Computed values

Sr vacancy in Sr4Nb2O9 in P63/m (site 4f at 1/3 2/3 0.14) was studied in r2SCAN with HSE06 band edges (remark: further charges may be stable), where its N_unpaired (q = +2) equals 0.00, its N_unpaired (q = 0) equals 0.00, its N_unpaired (q = -1) equals 1 and its N_unpaired (q = -2) equals 0.00.

Within r2SCAN meta-GGA, RuPd3Pt12 in P4/mmm is found to have a density of states at the Fermi level of 1.47 per eV per atom.

Within r2SCAN+rVV10, Cs2TaSeBr5 in I4mm is found to have an in-plane (ab) electron effective mass of 1.1 m₀ and a c-axis electron effective mass of 18 m₀.

Within optB86b-vdW, NaSi3BO8 in P-1 is found to have a B0 of 74 GPa. In the lab, it shows a bulk modulus of 68.7 GPa (triclinic feldspar, B ordered in T1o, high-pressure powder X-ray diffraction).

Within r2SCAN meta-GGA, YRu3B2 in P6/mmm is found to have a ρ (I ∥ a) at 300 K of 50 μΩ cm and a c-axis resistivity at 300 K of 24 μΩ cm.

Ca12Ga8Al3Si12AsN36 (100) in P1 was studied in r2SCAN meta-GGA, where its surface energy σ equals 1.70 J/m^2.

Within HSE06 hybrid DFT, Cs2NaInF6 in Fm-3m is found to have a volumetric mass density of 4.753 g cm⁻³, a nearest-neighbor distance averaged over all atoms of 2.340 Å, an a-axis lattice constant of 8.977 Å and a mean In-site bond distance (CN = 6) of 2.092 Å. Experiment gives it a density of 4.87 g/cm³ (K2NaCrF6 type, X-ray density) and a = 8.905 Å (diffraction).

KNaSn2Cl6 in R3 was studied in r2SCAN meta-GGA, where its lowest ω_opt(Γ) (< 0 if imaginary) equals 41.73 cm-1, its ⟨ε∞⟩ equals 3.004, its n∞ (orientational average) equals 1.733 and its birefringence Δn (ne − no) equals -0.027.

Within r2SCAN meta-GGA, YTiSbO6 in P312 is found to have an electric field gradient (EFG) Vzz at antimony nuclei of 2.62 ×10²¹ V/m², an EFG asymmetry parameter η at the Sb site of 0.00, an unsigned quadrupole coupling constant (QCC) of Sb of 34.4 MHz, a highest Sb NQR frequency of 10.3 MHz, an electric field gradient (EFG) Vzz at oxygen nuclei of 6.35 ×10²¹ V/m² and an EFG asymmetry parameter η at the O site of 0.55.

FeSbTe in P2/m was studied in r2SCAN meta-GGA, where its net spin magnetic moment including spin–orbit interaction equals 0.19 μB per formula unit.

ScSn2 in I41/amd was studied in r2SCAN meta-GGA, where its plasma energy ħω_p along a equals 4.9 eV and its ωp (E ∥ c) equals 2.9 eV.

Within r2SCAN meta-GGA, Mg2Be3SSe4 in R3m is found to have a formation energy of -1.09 eV per atom.

Within r2SCAN meta-GGA, ScPdIn in P-62m is found to have a Drude plasma energy ħΩ_p of 3.49 eV, a root mean square (RMS) electron velocity on the Fermi surface of 3.63 ×10⁵ m/s, a ρ0 × λ of 16.9 ×10⁻¹⁶ Ω m², a plasma frequency along the direction where it is lowest of 2.79 eV, a largest intraband plasma frequency of 4.58 eV and a resistivity scaling figure of merit ρλ for the best axis of 10.5 ×10⁻¹⁶ Ω m².

LaClBrI in R3m was studied in BEEF-vdW, where its lowest ω_opt(Γ) (< 0 if imaginary) equals 58.60 cm-1.

Ba2GaNbO6 in R-3m was studied in r2SCAN meta-GGA, where its E above hull equals 45 meV atom⁻¹, its E_coh equals 5.94 eV per atom and its volumetric mass density equals 6.41 g cm⁻³.

Within r2SCAN meta-GGA, a dilute Si solute in TiW7 in P4/mmm (remark: it replaces W) is found to have a heat of solution ΔH_sol at the solubility limit of 1.97 eV and a solute misfit volume of -2.3 Å³ per solute atom.

Within HSE06+D3, a sheet of FeC6Sn2N6 in P-3 (2 layers) (remark: doubtful: the cell isn't fully relaxed) is found to have a theoretical bandgap of 4.96 eV.

Within r2SCAN meta-GGA, hexagonal NiSb is found to have a CIELAB lightness of 79, an a* (CIELAB colour) of -1, a b* value of 20 and a C* (CIELAB color) of 20.

Sc2Zr3Zn3 in Immm was studied in r2SCAN meta-GGA, where its occupation n_3d per Sc atom equals 2.0, its DOS-weighted average of E − EF over occupied Sc 3d states equals -0.98 eV, its occupation n_4d per Zr atom equals 3.4, its DOS-weighted average of E − EF over occupied Zr 4d states equals -1.40 eV, its occupation n_3d per Zn atom equals 9.9 and its DOS-weighted average of E − EF over occupied Zn 3d states equals -7.13 eV.

anti-Ruddlesden-Popper Ca4Sb2O in I4/mmm was studied in r2SCAN+rVV10, where its electric field gradient (EFG) Vzz at antimony nuclei equals -2.89 ×10²¹ V/m², its EFG asymmetry parameter η at the Sb site equals 0.00, its unsigned quadrupole coupling constant (QCC) of Sb equals 37.9 MHz, its highest Sb NQR frequency equals 11.4 MHz, its electric field gradient (EFG) Vzz at oxygen nuclei equals 3.24 ×10²¹ V/m² and its EFG asymmetry parameter η at the O site equals 0.00.

CaPdP in I41md was studied in r2SCAN meta-GGA, where its Pd–P nearest-neighbor distance equals 2.36 Å and its Ca–P nearest-neighbor distance equals 3.10 Å.

CdZnCo2F8 in Cmmm was studied in r2SCAN+U, where its average on-site IFC (Cd) equals 193 N/m, its average on-site IFC (Zn) equals 166 N/m, its average on-site IFC (Co) equals 198 N/m and its average on-site IFC (F) equals 107 N/m.

Within r2SCAN+D4, Y3AlC3 in Pmma is found to have an atomic volume of 17.8 Å³/atom.

Within r2SCAN+U, Sr3Mn2RuO9 in P-3m1 is found to have an interband contribution to ε2 at 3 eV of 4.8 and an interband contribution to ε2 at 5 eV of 4.2.

SrCa3Ir in C2/m was studied in r2SCAN meta-GGA, where its average Sr Bader charge equals 1.01 e, its average Ca Bader charge equals 0.82 e and its average Ir Bader charge equals -3.39 e.

CaScPt2Zn2 in P-3m1 was studied in r2SCAN meta-GGA, where its DOS at the Fermi level (SOC included) equals 0.65 per eV per atom and its cohesive energy including spin-orbit coupling equals 4.06 eV per atom.

NaBa2AgO4 in P4/mmm (at a temperature of 300 K) was studied in r2SCAN meta-GGA, where its a-axis κph within one 100 nm crystallite equals 3.0 W m-1 K-1, its lattice thermal conductivity along the b axis within a single 100 nm grain equals 3.0 W m-1 K-1 and its intragranular κ_lat along the c axis (grain size 100 nm) equals 4.2 W m-1 K-1.

Within DFT (PBEsol), Na2BeGeS4 in I-4 is found to have a theoretical bandgap of 2.78 eV.

Sc3O3(PO4) in R3m was studied in r2SCAN meta-GGA, where its B/G ratio equals 3.43, its longitudinal sound velocity vL equals 7.42 km/s, its vt equals 3.40 km/s, its Debye sound velocity vD equals 3.83 km/s, its Debye temperature (ΘD) equals 484 K and its minimum phonon thermal conductivity equals 1.4 W m-1 K-1.

ZrO2 in Pca21 (start: r²SCAN) was studied in GW (G0W0 from r2SCAN), where its theoretical bandgap equals 5.82 eV. Experiment gives ZrO2 (phase not stated) a band gap of 5.8 eV (gate oxide).

La2Pd3Ge in Fmmm was studied in r2SCAN meta-GGA, where its ρλ product along the least favorable axis equals 30.2 ×10⁻¹⁶ Ω m².

Holes in β-TeO2 in Pbca was studied in HSE06+SOC, where its maximum PF/τ at 300 K equals 9.5 ×10¹⁰ W/(m K² s), its maximum PF/τ at 600 K equals 29 ×10¹⁰ W/(m K² s) and its maximum PF/τ at 900 K equals 46 ×10¹⁰ W/(m K² s).